First-principles data

## AgBaSe$_2$TeY [Cmcm], hole carriers
r2SCAN + spin-orbit coupling results
absolute Seebeck coefficient S(T = 300 K) at doping level N = 1e+18 cm⁻³: 436 μV K⁻¹
absolute Seebeck coefficient S(T = 300 K) at doping level N = 1e+19 cm⁻³: 246 μV K⁻¹
absolute Seebeck coefficient S(T = 300 K) at doping level N = 1e+20 cm⁻³: 99 μV K⁻¹
absolute Seebeck coefficient S(T = 300 K) at doping level N = 1e+21 cm⁻³: 27 μV K⁻¹

## YIrGa intermetallic [Pnma]
r2SCAN results
electron occupation of the 4d subshell per yttrium atom: 2.0
Y 4d-band center vs. E$_F$ (occupied states): -2.71 eV
electron occupation of the 5d subshell per iridium atom: 8.1
Ir 5d-band center vs. E$_F$ (occupied states): -2.56 eV
electron occupation of the 4s subshell per gallium atom: 1.2
Ga 4s-band center vs. E$_F$ (occupied states): -6.93 eV

## scandium aluminum nitride (ScAl$_2$N$_3$) [P3m1], under 16 GPa
PBEsol results
lowest zone-center optical phonon frequency (negative if imaginary): 95.21 cm^-1

## rubidium silver mercury telluride (RbAgHgTe$_2$) [Pnma]
HSE06+D3 results
calculated smallest valence-to-conduction band separation at the same k-point: 0.70 eV
calculated band gap including spin-orbit coupling: 0.56 eV
ρ: 7.19 g/cm3
E$_{hull}$ (compound itself excluded from the hull): -11 meV atom⁻¹

## α-NiS
HSE06 results
calculated smallest valence-to-conduction band separation at the same k-point: 2.54 eV

## V10CuAu [C2/m]
r2SCAN results
shortest center-to-vertex distance in the Au coordination polyhedron: 2.653 Å
longest Au bond length in the first coordination shell: 3.032 Å

## palladium platinum silicide (PdPtSi) [F$\bar{4}$3m]
vdW-DF3-opt2 results
cell volume per atom: 15 Å³/atom

## Sr5Ge2P6 [Pbam], (110) surface, ending in Sr over P, Sr and GeP
r2SCAN+rVV10 results
azimuthally averaged tensile surface stress: -0.7 N/m

## C20H32CoN6O12 [P-1]
r2SCAN+rVV10 results
hull distance: 281 meV atom⁻¹
cohesion energy: 4.52 eV/atom
ρ: 1.60 g/cm3

## AgZn2AlSe4 [I-42m]
r2SCAN+rVV10 results
equilibrium crystal shape (ECS) elongation: 1
equilibrium morphology flatness: 1.009
dominant facet family's share of the equilibrium crystal shape (ECS) area: 47 %
mean surface energy of the equilibrium morphology: 0.56 J m-2
formation energy E$_f$ of 5 nm NPs: -0.655 eV/atom
sphericity Ψ of the equilibrium particle shape: 0.93

## U$_3$Pt$_4$ intermetallic [R$\bar{3}$]
r2SCAN results
mean atoms-in-molecules (AIM) charge on U: 1.63 e
mean atoms-in-molecules (AIM) charge on Pt: -1.22 e

## Mg2In2S5 [P-3m1]
r2SCAN+rVV10 results
cell volume per atom: 22 Å³/atom

## Rh$_3$Sb [Pm$\bar{3}$m]
PBEsol results
lowest zone-center optical phonon frequency (negative if imaginary): 123.0 cm^-1

## tetraberyllium boride/AlGaN$_2$(10$\bar{1}$0) stack
r2SCAN results
interfacial energy γ: 0.62 J m-2

## ullmannite-type PdSSb [P2$_1$3]
r2SCAN results
unscreened Drude ħω_p: 2.42 eV
ħω of the lowest plasmon: 18.68 eV
total solar absorptance of an opaque surface: 51 %
daylight transmission at 10 nm thickness: 36 %
mean interband ε″ (800–2500 nm): 31

## C$_2$Cs$_2$O$_4$ [P2$_1$/c], N$_\text{O}$, 4e Wyckoff site, (x, y, z) = (0.23, 0.05, 0.33)
r2SCAN with HSE06 band edges results
E$_{ZPL}$ (hole capture, initial charge -1): 3.13 eV
average phonon energy ⟨ħω⟩ for hole trapping at a defect of charge -1: 95 meV
vertical emission energy for radiative hole capture by the -1 state: 2.25 eV
emission linewidth at 300 K for hole capture by the -1 charge state: 0.70 eV

## NbV$_2$Ga$_4$ intermetallic [I4/mmm]
r2SCAN + spin-orbit coupling results
vanadium orbital moment m$_{orb}$ for S ∥ c: -0.014 μ_B
orbital moment per V atom (M ∥ a): -0.018 μ_B

## Mg$_4$HfAg$_5$ intermetallic [P4/mmm]
PBEsol results
density of states N(E) averaged over approximately E$_F$ ± 0.2 eV: 0.476 states/eV per atom

## ZnRuSbO6 [P42nm]
r2SCAN and HSE06 results
remark: signs depend on the cell's orientation
piezoelectric stress coefficient e$_{15}$: -0.04 C m⁻²
piezoelectric stress coefficient e$_{31}$: -0.03 C m⁻²
piezoelectric stress coefficient e$_{33}$: -0.31 C m⁻²

## VTaO4 [F222]
N12 results
remark: not the ground state
formation energy per atom: -2.5 eV/atom

## B$_2$BeNa$_2$O$_5$ [C2/c], V$_\text{Na}$, under the most favorable growth conditions for the defect
r2SCAN with HSE06 band edges results
remark: further charges may be stable
formation energy for E$_F$ in the middle of the band gap: 0.49 eV

## MnNi$_{15}$Zn$_4$ intermetallic [P4/mmm]
r2SCAN results
shortest Ni–Ni bond length: 2.49 Å
shortest Ni–Zn bond length: 2.49 Å
shortest Mn–Ni bond length: 2.50 Å

## F$_8$Ge$_2$Zr [C2/m]
r2SCAN+rVV10 results
hull distance: 78 meV atom⁻¹
cohesion energy: 4.92 eV/atom
ρ: 3.90 g/cm3

## Fe$_3$Ni$_2$Rh intermetallic [Cmmm]
r2SCAN results
saturation magnetization: 1.79 T
DOS spin polarization at E$_F$: -59 %

## iron chromium oxide (FeCrO$_3$) [R$\bar{3}$]
r2SCAN+U results
principal EFG component V$_{zz}$ at the Fe site: 2.36 ×10²¹ V/m²
electric field gradient asymmetry η at the iron nucleus: 0.00
principal EFG component V$_{zz}$ at the Cr site: 0.72 ×10²¹ V/m²
electric field gradient asymmetry η at the chromium nucleus: 0.00
size of the Cr NMR quadrupolar coupling C$_Q$: 2.60 MHz
highest Cr NQR frequency: 1.30 MHz

## ordered CoSb$_{0.5}$As$_{0.5}$ [Pmma]
r2SCAN results
N(E$_F$): 0.47 per eV per atom

## CaAgSeI [R-3m]
rVV10 results
lowest zone-center optical phonon frequency (negative if imaginary): 29.41 cm^-1

## zinc tin oxide (Zn$_2$SnO$_4$) [Cmmm]
r2SCAN results
bulk modulus K: 169 GPa
measured: Zn2SnO4 (inverse cubic spinel, Fd-3m): bulk modulus 150 GPa (300 K, high-pressure synchrotron powder XRD)

## iron titanium oxide (Fe$_2$TiO$_5$) [Pm]
r2SCAN+U results
elastic shear modulus: 23 GPa
Young's modulus of elasticity: 64 GPa

## scandium iron phosphide (ScFeP) [P$\bar{6}$2m]
r2SCAN results
absorptive part of the interband relative permittivity at 0.5 eV: 27
absorptive part of the interband relative permittivity at 0.75 eV: 32
absorptive part of the interband relative permittivity at 1 eV: 24
absorptive part of the interband relative permittivity at 1.25 eV: 18
absorptive part of the interband relative permittivity at 1.5 eV: 17
absorptive part of the interband relative permittivity at 2 eV: 18

## calcium vanadium oxide (CaV$_4$O$_{10}$) [Pmm2]
r2SCAN+U results
remark: without LO-TO splitting
top zone-centre optical mode: 1062 cm^-1

## cubic aluminum arsenide (100)/cubic calcium sulfide (100) heterostructure
r2SCAN+rVV10 with HSE06 band edges results
VBO (AlAs relative to CaS): 1.68 eV
CBO (AlAs relative to CaS): 0.263 eV